- PdZr2Te4 (C2/m): HSE calculated band-gap energy 0.00 eV
- RbAgSnBr4 (P2_1/m, No. 11): r2SCAN+rVV10 calculated band-gap energy 3.12 eV
- LaIrCN (P4/nmm, No. 129): r²SCAN calculated band-gap energy 0.00 eV
- B2NP (P-4m2, No. 115), +2% equibiaxial strain in (001), other strain components zero: B3LYP calculated band-gap energy 2.21 eV
- ordered Hf0.75Ti0.25S2 (R-3m, No. 166): HSE calculated band-gap energy 1.39 eV
- ordered Mg0.5Zn0.5O (P-6m2, No. 187), +3% equibiaxial strain in (10-10), other strain components zero: GGA-PBEsol calculated band-gap energy 1.10 eV [expt.: Mg0.5Zn0.5O (alloy): band gap = 4.5 eV (film)]
- Nd(HSeO3)(SeO3)·2H2O (P2_12_12_1, No. 19): r2SCAN+rVV10 (remark: 4f levels left out) calculated band-gap energy 4.98 eV
- NiPd2Pt3Sb6 (R-3, No. 148): PBEsol+DMFT calculated band-gap energy 0.00 eV
- cubic CsSnCl3: HSE calculated band-gap energy 1.14 eV [expt.: band gap = 2.83 eV (cubic perovskite, powder, 300 K, UV-visible diffuse reflectance)]
- Sr2Ru4CuSb3 (P-4m2, No. 115): HSE calculated band-gap energy 0.00 eV
- Pt7Al (Fm-3m, No. 225), in the Ir7Al lattice: HSE calculated band-gap energy 0.00 eV
- C40 CrSi2 (P6222), at 10 GPa: evGW@r2SCAN calculated band-gap energy 0.57 eV [expt.: CrSi2 (P6222) at ambient pressure: band gap = 0.34 eV (300 K, bulk sample)]